HSE06 predicts that orthorhombic copper germanium sulfide (Cu2GeS3) [Imm2] has a calculated band gap of 0.65 eV. In the lab, Cu2GeS3 (Cc) shows a band gap of 1.59 eV (exciton photoluminescence). HSEsol predicts that CuAlTe2 [I-42d] has a calculated band gap of 2.10 eV. As measured, CuAlTe2 (I-42d) has a band gap of 2.06 eV. SCAN+rVV10 gives trigonal ZrHf2Se4Te2 [P-3m1] ((0001) biaxial strain, ε = +1.5%) a calculated band gap of 0.00 eV. HSE06 gives monoclinic cadmium hypophosphite (Cd(H2PO2)2) [C2/c] a calculated band gap of 6.36 eV. HSE06 gives rhombohedral lutetium carbodiimide (Lu2(CN2)3) [R-3c] a calculated band gap of 5.41 eV. PBEsol predicts that tetragonal Pd5YMgAsP [P4mm] has a calculated band gap of 0.00 eV. HSE06 gives Sr2OTe [Cmcm] a calculated band gap of 2.40 eV. PBEsol gives orthorhombic ScLa2O3 [Immm] a calculated band gap of 0.00 eV. r2SCAN+U gives Bi2MoSbO8 [Cmmm] a calculated band gap of 1.30 eV. GW (G0W0@r2SCAN) predicts that orthorhombic AgCNS has a calculated band gap of 3.91 eV. In experiments on AgCNS (C2/c), the band gap is 3.4 eV (powder, nanostructure, diffuse reflectance). HSE06 predicts that Cd2O(OH)F [C2/m] has a calculated band gap of 1.52 eV. HSE06 gives tetragonal CoRuTiP2 [I-4m2] (lattice parameters set to ScRuCoP2 values) a calculated band gap of 0.00 eV.